Calculated properties

Q: What does r2SCAN give for TiNiIrZn [F-43m]?
A: The magnetisation is 0.080 T and the spin polarisation at Fermi level is -20 %.

Q: What does r2SCAN give for NaCdAlF6 [Pnma]?
A: The rms displacement at 298 K (Al, a) is 0.087 Å, the rms displacement at 298 K (Al, b) is 0.072 Å, the rms displacement at 298 K (Al, c) is 0.091 Å, the rms displacement at 298 K (F, a) is 0.117 Å, the rms displacement at 298 K (F, b) is 0.117 Å and the rms displacement at 298 K (F, c) is 0.119 Å.

Task: estimate the PET-OMat-S+D3(BJ) (machine-learned potential) result for Sr3Mg2Ag2As4 [P-3m1].
Answer: volume 24.4 Å³ per atom

Q: What does r2SCAN+rVV10 give for Ta2RhSe6 [C2/m]?
A: The mean interband ε2 from 800 to 2500 nm is 7.1.

Task: estimate the r2SCAN result for BaNi3Sb2 [C2/m].
Answer: formation energy -0.44 eV per atom

Q: What does r2SCAN+rVV10 with HSE06 band edges give for Sn substituting for In (SnIn) in InAl2Sb3 [Cc] (at the allowed chemical potentials that minimize its formation energy)?
A: The formation energy with Fermi level at valence band top (charge +1) is -0.32 eV, the formation energy with Fermi level at valence band top (charge 0) is 0.90 eV and the formation energy with Fermi level at valence band top (charge -1) is 2.33 eV.

Q: What does r2SCAN give for NbV2Ir3 [P4/mmm]?
A: The Curie Weiss temperature is 160 K.

Q: What does r2SCAN give for BaSn(PO4)2 [P-3] (temperature: 300 K)?
A: The median free path (heat carriers) is 10 nm, the median speed (heat carriers) is 2.4 km/s and the median lifetime (heat carriers) is 4.3 ps.

Task: estimate the r2SCAN result for D022 HfAl3.
Answer: lowest optical phonon at the zone centre (negative if imaginary) 134.4 cm⁻¹

Task: estimate the mBEEF result for the (110) surface of PdNi3 [P4/mmm] (7.3 Å film) (remark: doubtful: it includes the strain energy of another functional's geometry).
Answer: surface energy 1.82 J/m²

Q: What does r2SCAN give for K3AgMo2O8 [P-3m1]?
A: The hole mass (in the ab plane) is 16 m_e.

Q: What does HSE06 give for ScNiGa2 [Cmcm]?
A: The density of states within about 0.2 eV of the Fermi level is 0.294 states/eV per atom.

Task: estimate the PET-MAD-S 1.6 (machine-learned potential) result for MgZrZn [P4/nmm] ([100], [001] shear strain component = +4.5%).
Answer: energy relative to the unstrained cell 7.022 meV/atom and shear stress 2.511 GPa

Task: estimate the r2SCAN result for Ni4Se3S [Pmn2_1].
Answer: magnetic moment 0.00 μB per atom

Task: estimate the the RPA on formation and cohesion (on r2SCAN's orbitals) result for Tl8Pb [I4/mmm].
Answer: cohesive energy by the RPA 2.28 eV per atom and formation energy by the RPA 0.03 eV per atom

Q: What does r2SCAN give for an isolated In solute atom in CoB [Pnma]?
A: The heat of solution of In is 4.31 eV, the heat of solution of In at saturation is 4.31 eV and the change of volume by one atom of In is 10.7 Å³.

Q: What does WC give for LaAgO2 [P6_3/mmc]?
A: The formation energy is -2.30 eV per atom.

Task: estimate the r2SCAN with HSE06 band edges result for Sm on Mg's site in Mg2Al4Si5O18 [Cccm] (in the growth that favours it most).
Answer: formation energy with Fermi level in mid gap 0.72 eV

Task: estimate the optPBE-vdW result for LaGa6Al [P4/mmm].
Answer: density of states within about 0.4 eV of the Fermi level 0.353 states/eV per atom

Task: estimate the PET-OMat-S (machine-learned potential) result for AgCd2AlSe4 [P1] (P1 configuration, 54% heteroatomic pairs).
Answer: formation energy -0.57 eV per atom

Task: estimate the PBEsol result for ZnCd4S2Te3 [R3m].
Answer: volume 29.0 Å³ per atom

Q: What does r2SCAN give for La4GaGe2 [I-42d]?
A: The absorption of a small sphere in water (400 to 700 nm) is 18 μm²/μm³ and the absorption of a small sphere in water (700 to 1350 nm) is 6.2 μm²/μm³.

Task: estimate the r2SCAN result for Ti5FeNi4 [P4/mmm].
Answer: formation energy -0.32 eV per atom

Q: What does TPSS give for S substituting for P (SP) in MgNiP [P6_3/mmc] (1 out of 8) (remark: doubtful: it includes the strain energy of another functional's geometry)?
A: The substitution energy is -0.34 eV.

Q: What does PET-OMat-S (machine-learned potential) give for Ca2Rh2SiGeN2 [P4mm] (1/1 superlattice)?
A: The elastic Debye temperature is 408.6 K.

Task: estimate the r2SCAN result for the (100) surface of Cu2ZnSiTe4 [I-4].
Answer: surface energy 0.56 J/m²

Experimentally, Ga2SeTe2 (defect zincblende with ordered vacancy planes, F-43m) has a band gap of 1.22 eV (optical transmission and reflectance).
Q: What does HLE17 give for Ga2SeTe2 [Imm2]?
A: The calculated smallest direct gap is 1.395 eV.

Q: What does r2SCAN+U shifted to the HSE06 gap give for Na3Co(AsO4)(CO3) [P2_1]?
A: The refractive index at 589 nm (along b) is 1.63, the refractive index at 589 nm (at 4° from a) is 1.67 and the refractive index at 589 nm (nearly perpendicular to the ab plane) is 1.71.

Task: estimate the r2SCAN result for Ni2Pt2Cu [Immm].
Answer: site moments (Ni) 0.89 μB, site moments (Pt) 0.26 μB and site moments (Cu) 0.03 μB

Task: estimate the HSE06 result for NiPdIn2 [Pmmm] (ordered, space group P4/mmm).
Answer: calculated band gap 0.00 eV

Task: estimate the EAM (force field) result for Pt7Pd [Fm-3m].
Answer: volume 15.0 Å³ per atom

Q: What does r2SCAN give for Sr3Au4Zn2Al2 [P-3m1]?
A: The mean Bader charge (Sr) is 1.42 e, the mean Bader charge (Au) is -1.78 e, the mean Bader charge (Zn) is -0.06 e and the mean Bader charge (Al) is 1.49 e.